Calculated properties

Ta2Ru5SiB2 in P4/mbm / DFT-r2SCAN / interband ε_2 at 3 eV 21 / interband ε_2 at 5 eV 15
Tl3Tb2YS6 in C2/m / r2SCAN+rVV10 / m_e* (DOS) 2.7 m_0 / conduction-band effective DOS at 300 K 1.1e+20 cm⁻³ / spacing of the two lowest CBs 0.03 eV / hole mass 0.36 m_0 / hole DOS effective mass 0.40 m_0 / N_V (300 K) 6.3e+18 cm⁻³
Zn2ScGa3O8 in R-3m, on the lattice of Zn2AlGa3O8 / DFT-r2SCAN / computed E_g^dir 3.685 eV
cubic perovskite strontium ferrate(IV) in Pm-3m / DFT-r2SCAN / shear modulus 105 GPa / E-modulus 256 GPa
Ag2CuF4 in Cmce, +1% biaxial strain in the (001) plane / DFT-r2SCAN / lattice constant a 9.320 angstrom / calculated density 5.447 g cm⁻³ / mean nearest-neighbour distance 2.036 angstrom / shortest Ag–neighbor distance in the first coordination shell 2.404 angstrom
Tb contact on β-Ga2O3 (001) / DFT-r2SCAN / interface energy -5.77 J/m²
a-Zr0.7Y0.21Hf0.09O1.676N0.146 / r2SCAN+rVV10 (remark: a learned potential made the glass) / average Born dynamical charge of hafnium 5.02 e / average Born dynamical charge of nitrogen -3.21 e / average Born dynamical charge of oxygen -2.59 e / average Born dynamical charge of yttrium 3.92 e / average Born dynamical charge of zirconium 5.06 e
CrNbSe5 in P21/m / r2SCAN+rVV10 / magnetization 0.22 T / spin polarization P at the Fermi energy 25 %
Föppl-structure lithium peroxide, uniaxial strain ∥ [1-100]: -0.75% / TASK / computed E_g^dir 3.686 eV; vs experiment: unstrained LiO (P63/mmc): optical gap 3.0 eV (powder, 295 K, UV/Vis diffuse reflectance)
TlSmMo2O8 in P4/nnc / DFT-r2SCAN / formation energy -2.44 eV per atom
Cd2ZnSe2S in Cmc21, In_Cd defect / DD-RSH-CAM / transition level ε(0/1+) measured from the VBM 2.56 eV / donor ionization energy (0/1+) 0.02 eV
Rb2TeS in R3m / r2SCAN+rVV10 / bulk modulus B 14 GPa
I-4 Ni3P(110) on Pm-3m NdHg(110) / r2SCAN+rVV10 / ideal work of separation (W_sep) 2.54 J/m² / smallest cross-interface atomic separation 2.61 angstrom / contact potential difference Φ(Ni3P) − Φ(NdHg) 1.47 eV
KCe(NH2)4 in C2/c / DFT-r2SCAN / magnetic moment at the Ce site 0.96 μ_B
TiSe5 in Cmcm / r2SCAN with spin–orbit coupling (remark: The undoped crystal's own electrons and holes change the coefficient by 10 μV/K or more up to 10¹⁹ per cm³ at 300 K, up to 10¹⁹ at 600 K and up to 10²⁰ at 900 K, and the second set's often at heavier doping and lower temperature too. Those values, of which some even have their sign reversed, hang on the gap, and on giving electrons and holes the same relaxation time. r2SCAN usually makes a gap too narrow) / intrinsic c-axis conductivity normalised by the relaxation time τ at 300 K 1.1 ×10¹⁸ per Ω m s / intrinsic c-axis conductivity normalised by the relaxation time τ at 600 K 6.8 ×10¹⁸ per Ω m s / intrinsic c-axis conductivity normalised by the relaxation time τ at 900 K 15 ×10¹⁸ per Ω m s
orthorhombic silicon diselenide in Ibam, 0.5 GPa / r2SCAN+D3(BJ) / lowest Γ-point phonon frequency excluding acoustic modes (imaginary reported as negative) 58.23 cm-1 / direction-averaged lattice contribution to the thermal conductivity at 300 K 6.095 W/mK / orientation-averaged phonon thermal conductivity at 300 K for isotopically pure material 6.383 W/mK
Ca2Ni2In in C2/c / DFT-r2SCAN / unscreened free-carrier plasma energy ħω_p 2.84 eV / lowest principal unscreened plasma frequency 2.38 eV / position of the lowest plasmon resonance 11.45 eV / LSPR quality factor −ε′/ε″ (λ = 633 nm) 0.46 / solar absorptance at zero transmittance 38 % / daylight transmittance of a 10 nm film 31 %
Zr2Pd2Au in Cmcm / DFT-r2SCAN / optical dielectric constant (real part, 633 nm) 5.4 / dielectric loss factor ε″ at 633 nm wavelength 13
NiRhP6 in C2/m / DFT-r2SCAN / total magnetic moment per atom 0.03 μB/atom
ScTiCo in P-62m / DFT-r2SCAN / interband ε_2 at 0.5 eV 36 / interband ε_2 at 0.75 eV 23 / interband ε_2 at 1 eV 23 / interband ε_2 at 1.25 eV 29 / interband ε_2 at 1.5 eV 28 / interband ε_2 at 2 eV 19
GaP (110) [F-43m] on top of BN (0001) [P63/mmc] / r2SCAN+rVV10 / ideal work of separation (W_sep) 0.257 J/m² / smallest cross-interface atomic separation 3.43 angstrom / interfacial dipole shift 0.196 eV
C12H18 in P-1 / r2SCAN+rVV10 / 44 component of the elastic stiffness tensor in Voigt notation 7.8 GPa / 55 component of the elastic stiffness tensor in Voigt notation 8.6 GPa / 66 component of the elastic stiffness tensor in Voigt notation 15.3 GPa / 14 component of the elastic stiffness tensor in Voigt notation -1.2 GPa / 15 component of the elastic stiffness tensor in Voigt notation -0.4 GPa / 16 component of the elastic stiffness tensor in Voigt notation -5.2 GPa
VSe4Br in C2/c / r2SCAN+rVV10 / hole DOS effective mass 1.8 m_0 / N_V (300 K) 5.9e+19 cm⁻³ / valence-band separation E_v1 − E_v2 0.09 eV
CaSb2Te4 in R-3m / r2SCAN+rVV10 / EFG tensor eigenvalue V_zz for Ca -0.56 ×10²¹ V/m² / electric field gradient asymmetry η at the calcium nucleus 0.00 / unsigned quadrupole coupling constant (QCC) of Ca 0.556 MHz / highest nuclear quadrupole resonance frequency of calcium 0.119 MHz / EFG tensor eigenvalue V_zz for Sb 0.71 ×10²¹ V/m² / electric field gradient asymmetry η at the antimony nucleus 0.00